Computed values

WMoGe (R3m) was studied in PET-OMat-S (machine-learned potential), where its minimum optical phonon frequency ω_min at the Γ point (imaginary modes negative) equals 91.95 cm^-1.
Within vdW-DF-cx, Ag2SiF6 (Fm-3m) is found to have a net magnetization of 0.00 μB/atom.
Within DFT (r2SCAN), Y2Te3 (P42/nmc) is found to have a volume per atom of 31.7 Å3/atom.
Within DFT (PBEsol), rutile SnO2 (P42/mnm) (at 8 GPa) (remark: without LO-TO splitting) is found to have a highest Γ-point phonon frequency of 781 cm^-1. Experiment gives SnO2 (rutile, P42/mnm) at ambient pressure a highest zone-centre phonon of 779.2 cm⁻¹ (powder, Raman).
Ti2NCl2 MXene was studied in DFT (PBE), where its net magnetization equals 0.00 μB/atom.
Within hybrid DFT (HSE06), Li7N2F (Cm) is found to have a volume per atom of 8.9 Å3/atom.
Within a calculation of effective masses (r2SCAN on HSE06+D3's structure, without spin-orbit coupling), AlGeSe (R-3m) is found to have an average hole effective mass of 0.41 m₀, an electron density-of-states effective mass of 1.69 m₀, an electron effective mass in the lightest direction of 0.48 m₀, a maximum directional electron effective mass of 0.64 m₀, an energy of the next band above the CBM at the same k-point, relative to the CBM of 0.37 eV and a hole density-of-states effective mass of 1.63 m₀.
Within DFT (r2SCAN), Ta2RhAl5 (P4/mmm) is found to have a bulk elastic modulus of 156 GPa.
Al4PAs3 (I-42m) was studied in DFT (PBEsol), where its unit-cell parameter a equals 5.628 Å, its c lattice constant equals 11.25 Å, its ρ equals 3.388 g/cm³ and its mean nearest-neighbour (NN) spacing equals 2.410 Å.
Within hybrid DFT (HSE06), PdICl (P3m1) is found to have a calculated minimum direct band gap of 1.61 eV.
Fe4PSe3 (P4mm) was studied in r2SCAN+rVV10, where its formation energy per atom equals -0.26 eV per atom.
Within DFT (PBEsol), BaAg2CuTe3 (C2/m) is found to have a min. plasma freq. over all directions of 0.70 eV, a maximum directional plasma frequency ωp,max of 4.08 eV, a r.m.s. velocity on the Fermi surface of 10.67 10⁵ m/s, a ρ × λ of 51.0 10⁻¹⁶ Ω m², a best-axis ρλ product of 34.7 10⁻¹⁶ Ω m² and a resistivity scaling figure of merit ρ0 × λ (worst axis) of 443.7 10⁻¹⁶ Ω m².